Computed values

rhombohedral Hf2TaCN [R3m, No. 160] was studied in PET-MAD-S 1.6 (machine-learned potential), where its G_VRH equals 115.3 GPa, its E_Hill equals 289.4 GPa, its elastic tensor component C11 equals 366.7 GPa, its elastic tensor component C12 equals 101.8 GPa, its elastic tensor component C13 equals 116.5 GPa and its elastic tensor component C33 equals 368.3 GPa.

tetragonal Ca2CuZn4Ge3 [P-4m2, No. 115] was studied in PET-OMAD-S (machine-learned potential), where its G_VRH equals 22.40 GPa, its E_Hill equals 60.68 GPa, its elastic tensor component C11 equals 118.9 GPa, its elastic tensor component C12 equals 30.01 GPa, its elastic tensor component C13 equals 49.42 GPa and its elastic tensor component C33 equals 135.8 GPa.

Within r²SCAN, orthorhombic Zr2PtPdSi2 [Pmn21, No. 31] is found to have a G_VRH of 103.9 GPa, an E_Hill of 262.3 GPa, a Poisson's ratio (Voigt–Reuss–Hill average) of 0.263, a longitudinal acoustic velocity (polycrystalline average) of 5.946 km/s, a v_t (polycrystal) of 3.374 km/s and a Debye temperature Θ_D from the average sound velocity of 439.8 K.

Within SevenNet-l3i5 (machine-learned potential), tetragonal CaCrIrGe2 [I-4m2, No. 119] is found to have a G_VRH of 35.85 GPa, an E_Hill of 94.78 GPa, an elastic tensor component C11 of 128.6 GPa, an elastic tensor component C12 of 57.87 GPa, an elastic tensor component C13 of 70.71 GPa and an elastic tensor component C33 of 147.6 GPa.

Within r²SCAN, RbGaBr6 [P1] is found to have a G_VRH of 2.57 GPa, an E_Hill of 6.81 GPa, a Poisson's ratio (Voigt–Reuss–Hill average) of 0.324, a longitudinal acoustic velocity (polycrystalline average) of 1.713 km/s and a v_t (polycrystal) of 0.874 km/s.

Within EAM (force field), Mg5Ni [P4/mmm] (remark: doubtful: it relaxed to a cell whose proportions differ from the given one's by over 8%) is found to have a G_VRH of 19.76 GPa, an E_Hill of 51.80 GPa, an elastic tensor component C11 of 79.23 GPa, an elastic tensor component C12 of 19.03 GPa, an elastic tensor component C13 of 39.11 GPa and an elastic tensor component C33 of 57.74 GPa.

Rb2I2BrCl [Cm] (1 + 1 superlattice) was studied in PBEsol, where its G_VRH equals 3.91 GPa, its E_Hill equals 10.36 GPa, its max. Γ phonon freq. (computed cell) equals 186.4 1/cm, its Poisson's ratio (Voigt–Reuss–Hill average) equals 0.325, its longitudinal acoustic velocity (polycrystalline average) equals 2.059 km/s and its v_t (polycrystal) equals 1.049 km/s.

Within PET-OMat-S (machine-learned potential), orthorhombic TaWTi2C4 [Pmm2, No. 25] is found to have a G_VRH of 111.3 GPa, an E_Hill of 291.2 GPa, a Poisson's ratio (Voigt–Reuss–Hill average) of 0.309, a longitudinal acoustic velocity (polycrystalline average) of 6.442 km/s, a v_t (polycrystal) of 3.389 km/s and a Debye temperature Θ_D from the average sound velocity of 508.9 K.

Within SevenNet-l3i5 (machine-learned potential), hexagonal Sr2NiCuSb2 [P-6m2, No. 187] is found to have a G_VRH of 22.90 GPa, an E_Hill of 60.07 GPa, an elastic tensor component C11 of 102.6 GPa, an elastic tensor component C12 of 58.85 GPa, an elastic tensor component C13 of 29.55 GPa and an elastic tensor component C33 of 64.00 GPa.

Measurements on CuGe2P3 (alloy, F-43m) find a Debye temperature of 429 K (from elastic constants, quoted from the elastic-constant study of Tu Hailing et al.). Within PBEsol, monoclinic CuGe2P3 [Cc, No. 9] is found to have a G_VRH of 54.05 GPa, an E_Hill of 135.0 GPa, a Poisson's ratio (Voigt–Reuss–Hill average) of 0.249, a longitudinal acoustic velocity (polycrystalline average) of 6.062 km/s, a v_t (polycrystal) of 3.503 km/s and a Debye temperature Θ_D from the average sound velocity of 434.2 K.

Within PET-OMAD-S (machine-learned potential), pyrite-type MgSe2 is found to have a G_VRH of 27.39 GPa, an E_Hill of 69.68 GPa, an elastic tensor component C11 of 91.13 GPa, an elastic tensor component C12 of 30.78 GPa, an elastic tensor component C44 of 25.68 GPa and a Poisson's ratio (Voigt–Reuss–Hill average) of 0.272.

TaW3Mo8 [Immm] was studied in EAM (force field), where its G_VRH equals 125.0 GPa, its E_Hill equals 326.9 GPa, its Poisson's ratio (Voigt–Reuss–Hill average) equals 0.308, its longitudinal acoustic velocity (polycrystalline average) equals 5.876 km/s, its v_t (polycrystal) equals 3.095 km/s and its Debye temperature Θ_D from the average sound velocity equals 409.6 K.

orthorhombic Ta3MoSiP3 [Amm2, No. 38] was studied in PET-OMAD-S (machine-learned potential), where its G_VRH equals 112.4 GPa, its E_Hill equals 283.2 GPa, its Poisson's ratio (Voigt–Reuss–Hill average) equals 0.260, its longitudinal acoustic velocity (polycrystalline average) equals 5.796 km/s, its v_t (polycrystal) equals 3.300 km/s and its Debye temperature Θ_D from the average sound velocity equals 440.1 K.

Ti4RuCo4Ni [P4/mmm] was studied in PET-OMat-S (machine-learned potential), where its G_VRH equals 76.02 GPa, its E_Hill equals 198.5 GPa, its elastic tensor component C11 equals 258.6 GPa, its elastic tensor component C12 equals 157.0 GPa, its elastic tensor component C13 equals 105.3 GPa and its elastic tensor component C33 equals 280.1 GPa.

Sc6P2SbAs3 [Cm] was studied in PET-OMat-S (machine-learned potential), where its G_VRH equals 47.03 GPa, its E_Hill equals 118.7 GPa, its Poisson's ratio (Voigt–Reuss–Hill average) equals 0.262, its longitudinal acoustic velocity (polycrystalline average) equals 5.679 km/s, its v_t (polycrystal) equals 3.226 km/s and its Debye temperature Θ_D from the average sound velocity equals 388.5 K.

TeOBr2I2 [C2/m] was studied in rVV10, where its G_VRH equals 13.14 GPa, its E_Hill equals 33.53 GPa and its Poisson's ratio (Voigt–Reuss–Hill average) equals 0.276.

monoclinic Sn2SiGe2 [Cm, No. 8] was studied in PET-OMat-S (machine-learned potential), where its G_VRH equals 31.44 GPa, its E_Hill equals 77.59 GPa, its Poisson's ratio (Voigt–Reuss–Hill average) equals 0.234, its theoretical Vickers hardness (H_v, empirical model) equals 4.747 GPa, its longitudinal acoustic velocity (polycrystalline average) equals 4.291 km/s and its v_t (polycrystal) equals 2.529 km/s.

VRuGa [P63/mmc] was studied in PET-OMat-S (machine-learned potential), where its G_VRH equals 32.87 GPa, its E_Hill equals 93.45 GPa, its elastic tensor component C11 equals 309.8 GPa, its elastic tensor component C12 equals 200.8 GPa, its elastic tensor component C13 equals 82.99 GPa and its elastic tensor component C33 equals 429.4 GPa.

Within PET-OMat-S (machine-learned potential), orthorhombic W2IrRh [Pmm2, No. 25] is found to have a G_VRH of 151.4 GPa, an E_Hill of 387.7 GPa, a Poisson's ratio (Voigt–Reuss–Hill average) of 0.281, a longitudinal acoustic velocity (polycrystalline average) of 5.211 km/s, a v_t (polycrystal) of 2.878 km/s and a Debye temperature Θ_D from the average sound velocity of 386.7 K.

monoclinic MgNi2O3 [C2/m, No. 12] was studied in MACE-MPA-0 (machine-learned potential), where its G_VRH equals 103.8 GPa, its E_Hill equals 259.6 GPa, its max. Γ phonon freq. (computed cell) equals 494.4 1/cm, its configurational energy (Immm ordering taken as zero) equals -9.073 meV per atom, its Poisson's ratio (Voigt–Reuss–Hill average) equals 0.250 and its longitudinal acoustic velocity (polycrystalline average) equals 7.575 km/s.

Within MACE-MPA-0 (machine-learned potential), orthorhombic HfGeO4 [Cmmm, No. 65] is found to have a G_VRH of 104.3 GPa, an E_Hill of 265.4 GPa, a Poisson's ratio (Voigt–Reuss–Hill average) of 0.273, a longitudinal acoustic velocity (polycrystalline average) of 6.545 km/s, a v_t (polycrystal) of 3.659 km/s and a Debye temperature Θ_D from the average sound velocity of 542.0 K.

Within PET-OMAD-S (machine-learned potential), orthorhombic Li2HgSiSe4 [Pmn21, No. 31] is found to have a G_VRH of 12.41 GPa, an E_Hill of 33.27 GPa, a Poisson's ratio (Voigt–Reuss–Hill average) of 0.341, a longitudinal acoustic velocity (polycrystalline average) of 3.239 km/s, a v_t (polycrystal) of 1.592 km/s and a Debye temperature Θ_D from the average sound velocity of 185.4 K.

orthorhombic PtPdCo2Ni2 [Imm2, No. 44] was studied in EAM (force field), where its G_VRH equals 74.21 GPa, its E_Hill equals 198.5 GPa, its max. Γ phonon freq. (computed cell) equals 452.7 1/cm, its Poisson's ratio (Voigt–Reuss–Hill average) equals 0.337, its longitudinal acoustic velocity (polycrystalline average) equals 4.989 km/s and its v_t (polycrystal) equals 2.471 km/s.